According to r²SCAN, ZrPdSb (Pnma, orthorhombic) has a volume per atom of 19.7 Å3/atom. As measured, it has a volume of 19.17 Å³/atom (diffraction).
According to r2SCAN+rVV10, C11H9N3O4 (P2_1/m, monoclinic) has a minimum H–N interatomic distance of 1.06 Å, a minimum H–O interatomic distance of 1.07 Å, a minimum C–H interatomic distance of 1.08 Å, a minimum C–O interatomic distance of 1.22 Å and a minimum C–N interatomic distance of 1.33 Å.